Computed values

Ni3FeS4 [P-43m] by r2SCAN → energy above the hull (EAH) 43 meV atom⁻¹, E_coh 4.26 eV atom⁻¹, total density of states (TDOS) at EF 0.50 per eV per atom, unrenormalized Sommerfeld coefficient γ0 9.44 mJ/(mol K²), ρ 4.39 g/cm^3
LuMgTi₄Co₆ [I4/mmm] by PBEsol+DMFT → electronic specific-heat coefficient γ 43.82 mJ/(mol K²)
Ta2Ru [I4/mmm] by PBEsol+DMFT → electronic specific-heat coefficient γ 9.021 mJ/(mol K²)
Rb₂Tl₂Te₂Se [C2/m] by r²SCAN+rVV10 → energy above the hull (EAH) 50 meV atom⁻¹, E_coh 2.74 eV atom⁻¹, total density of states (TDOS) at EF 0.03 per eV per atom, unrenormalized Sommerfeld coefficient γ0 0.56 mJ/(mol K²), ρ 5.43 g/cm^3, ΔHf (incl. SOC) -0.719 eV atom⁻¹
RaNb₅O₈ [P4/m] by r2SCAN → energy above the hull (EAH) 0.0 meV atom⁻¹, E_coh 6.72 eV atom⁻¹, total density of states (TDOS) at EF 0.14 per eV per atom, unrenormalized Sommerfeld coefficient γ0 4.5 mJ/(mol K²), ρ 7.41 g/cm^3, ΔHf (incl. SOC) -2.695 eV atom⁻¹
CaPtSn [Pnma] by r2SCAN → isochoric heat capacity CV at T = 50 K 30.6 J/(mol K), isochoric heat capacity CV at T = 100 K 56.1 J/(mol K), isochoric heat capacity CV at T = 200 K 69.3 J/(mol K), isochoric heat capacity CV at T = 298 K 72.3 J/(mol K), isochoric heat capacity CV at T = 600 K 74.1 J/(mol K), isochoric heat capacity CV at T = 1000 K 74.7 J/(mol K)
ordered Cd₀.₂Zn₀.₈O [Cmc2₁] by PET-MAD, harmonic, on a structure that the potential relaxed and DFT didn't → ω_upper/ω_lower of the lowest phonon gap (MLIP, 1 if none) 1, zero-point energy from a machine-learned potential 56.1 meV atom⁻¹, S_vib (298 K, MLIP) 46.8 J/(mol K)
TiZrCN [R3m] by PBEsol+DMFT → electronic specific-heat coefficient γ 3.172 mJ/(mol K²)
In₂BiTe [P4/mmm], temperature: 300 by self-consistent phonons (a learned potential corrected by r²SCAN, on DFT's structure as the potential relaxed it when warm) → vibrational entropy at 300 K from SCPH with an r2SCAN-corrected machine-learning potential 210.8 J/(mol K), minimum T with no imaginary phonon modes (SCPH + r²SCAN-corrected MLIP) 0.0 K, σ^A (300 K, SCPH, r2SCAN-corrected MLIP, no zero-point motion) 0.38
GaSnO(BO₃) [Pnma] by r²SCAN, harmonic → r2SCAN ratio of the top to the bottom of the first phonon gap (1 if gapless) 1.05, r2SCAN ZPE 86.9 meV atom⁻¹, DFT (r2SCAN) vibrational entropy at T = 298 K 121.8 J/(mol K)
HgPbS [P3m1] by PBEsol → softest optical mode frequency at q = 0 (negative if unstable) 57.62 1/cm, isotropically averaged linear thermal expansion coefficient (TEC) at 300 K 25.44 ppm/°C, macroscopic Grüneisen parameter at 300 K 1.338, Cp (300 K) 75.45 J/(mol K), S at 298.15 K 156.99 J/(mol K)
CaZnOS (calcium zinc oxysulfide) [Pnma] by r2SCAN → vib. entropy (50 K) 7.2 J/(mol K), vib. entropy (100 K) 28.0 J/(mol K), vib. entropy (200 K) 69.6 J/(mol K), vib. entropy (298 K) 102.0 J/(mol K), vib. entropy (600 K) 166.4 J/(mol K), vib. entropy (1000 K) 216.0 J/(mol K)
SrSi₆ [Cmcm] by r2SCAN → isochoric heat capacity CV at T = 50 K 29.4 J/(mol K), isochoric heat capacity CV at T = 100 K 74.9 J/(mol K), isochoric heat capacity CV at T = 200 K 130.2 J/(mol K), isochoric heat capacity CV at T = 298 K 151.2 J/(mol K), isochoric heat capacity CV at T = 600 K 168.0 J/(mol K), isochoric heat capacity CV at T = 1000 K 172.2 J/(mol K)
TmCuB5O10 [Ibam] by r2SCAN → isochoric heat capacity CV at T = 50 K 31 J/(mol K), isochoric heat capacity CV at T = 100 K 90 J/(mol K), isochoric heat capacity CV at T = 200 K 177 J/(mol K), isochoric heat capacity CV at T = 298 K 240 J/(mol K), isochoric heat capacity CV at T = 600 K 343 J/(mol K), isochoric heat capacity CV at T = 1000 K 389 J/(mol K)
Sr₅OSe₄ [I4] by r²SCAN+rVV10 → isochoric heat capacity CV at T = 50 K 99 J/(mol K), isochoric heat capacity CV at T = 100 K 183 J/(mol K), isochoric heat capacity CV at T = 200 K 229 J/(mol K), isochoric heat capacity CV at T = 298 K 240 J/(mol K), isochoric heat capacity CV at T = 600 K 247 J/(mol K), isochoric heat capacity CV at T = 1000 K 249 J/(mol K)
IrIn₅ [I4/mcm] by r2SCAN → energy above the hull (EAH) 12 meV atom⁻¹, E_coh 3.37 eV atom⁻¹, total density of states (TDOS) at EF 0.39 per eV per atom, unrenormalized Sommerfeld coefficient γ0 5.52 mJ/(mol K²), ρ 9.37 g/cm^3, ΔHf (incl. SOC) -0.177 eV atom⁻¹
Ba4Te3Se [Cmmm] by r²SCAN+rVV10 → vib. entropy (50 K) 77.6 J/(mol K), vib. entropy (100 K) 183.2 J/(mol K), vib. entropy (200 K) 312.0 J/(mol K), vib. entropy (298 K) 389.6 J/(mol K), vib. entropy (600 K) 528.0 J/(mol K), vib. entropy (1000 K) 629.6 J/(mol K)
Ba₂YCu₅S₆ [C2/m] by r2SCAN → vib. entropy (50 K) 63 J/(mol K), vib. entropy (100 K) 181 J/(mol K), vib. entropy (200 K) 367 J/(mol K), vib. entropy (298 K) 494 J/(mol K), vib. entropy (600 K) 729 J/(mol K), vib. entropy (1000 K) 906 J/(mol K)
Hf₄Fe₃Ir [P4/mmm] by PBEsol+DMFT → electronic specific-heat coefficient γ 29.136 mJ/(mol K²)
Pt₄NiAg [P4/mmm] by PBEsol+DMFT → electronic specific-heat coefficient γ 27.570 mJ/(mol K²)
V₅Si₃N [P6₃/mcm] by r2SCAN → energy above the hull (EAH) 33 meV atom⁻¹, E_coh 5.46 eV atom⁻¹, total density of states (TDOS) at EF 0.65 per eV per atom, unrenormalized Sommerfeld coefficient γ0 13.68 mJ/(mol K²), ρ 5.52 g/cm^3
chromium gallium carbide MAX phase (Cr2GaC), under biaxial strain of -3% in the (0001) plane by PBEsol+DMFT → electronic specific-heat coefficient γ 8.612 mJ/(mol K²); vs experiment: unstrained Cr2GaC (Cr2AlC type, P63/mmc): Sommerfeld coefficient 20.248 mJ/(mol K²) (specific heat)
KYW₂O₈ (KYW) [C2/c] by r2SCAN → isochoric heat capacity CV at T = 50 K 42 J/(mol K), isochoric heat capacity CV at T = 100 K 104 J/(mol K), isochoric heat capacity CV at T = 200 K 184 J/(mol K), isochoric heat capacity CV at T = 298 K 226 J/(mol K), isochoric heat capacity CV at T = 600 K 274 J/(mol K), isochoric heat capacity CV at T = 1000 K 289 J/(mol K); vs experiment: heat capacity 247.6 J/(mol K) (300 K)
Nb₂TaVSi₄Sb₄ [I4mm] by PBEsol+DMFT → electronic specific-heat coefficient γ 6.42 mJ/(mol K²)
RuCuZn₂ [Fm-3m] by PBEsol+DMFT → electronic specific-heat coefficient γ 2.596 mJ/(mol K²)
In₃As₂N [I-4m2] by PET-OMAD-S (machine-learned potential) → softest optical mode frequency at q = 0 (negative if unstable) 42.56 1/cm, isotropically averaged linear thermal expansion coefficient (TEC) at 300 K 6.498 ppm/°C, macroscopic Grüneisen parameter at 300 K 0.850, Cp (300 K) 138.12 J/(mol K), S at 298.15 K 207.42 J/(mol K)
FeWP2 [P63/mmc] by PBEsol+DMFT → electronic specific-heat coefficient γ 7.908 mJ/(mol K²)
Ca₂Mn₃O₈ [C2/m] by r²SCAN+U → isochoric heat capacity CV at T = 50 K 17 J/(mol K), isochoric heat capacity CV at T = 100 K 69 J/(mol K), isochoric heat capacity CV at T = 200 K 174 J/(mol K), isochoric heat capacity CV at T = 298 K 235 J/(mol K), isochoric heat capacity CV at T = 600 K 296 J/(mol K), isochoric heat capacity CV at T = 1000 K 313 J/(mol K)
Mo₂O₃ (molybdenum sesquioxide) [R-3c] by r²SCAN, harmonic → r2SCAN ratio of the top to the bottom of the first phonon gap (1 if gapless) 1.15, r2SCAN ZPE 75.6 meV atom⁻¹, DFT (r2SCAN) vibrational entropy at T = 298 K 73.5 J/(mol K)
CaCoSi₂O₆ [C2/c] by r²SCAN+U → isochoric heat capacity CV at T = 50 K 17 J/(mol K), isochoric heat capacity CV at T = 100 K 61 J/(mol K), isochoric heat capacity CV at T = 200 K 129 J/(mol K), isochoric heat capacity CV at T = 298 K 169 J/(mol K), isochoric heat capacity CV at T = 600 K 220 J/(mol K), isochoric heat capacity CV at T = 1000 K 237 J/(mol K)
LiYSe₂ [R-3m] by r2SCAN → vib. entropy (50 K) 14.4 J/(mol K), vib. entropy (100 K) 50.0 J/(mol K), vib. entropy (200 K) 106.4 J/(mol K), vib. entropy (298 K) 143.6 J/(mol K), vib. entropy (600 K) 211.6 J/(mol K), vib. entropy (1000 K) 262.4 J/(mol K)
Hf₄Fe₇Si₆ [Im-3m] by r2SCAN → energy above the hull (EAH) 69 meV atom⁻¹, E_coh 5.56 eV atom⁻¹, total density of states (TDOS) at EF 0.55 per eV per atom, unrenormalized Sommerfeld coefficient γ0 22.1 mJ/(mol K²), ρ 9.18 g/cm^3, ΔHf (incl. SOC) -0.496 eV atom⁻¹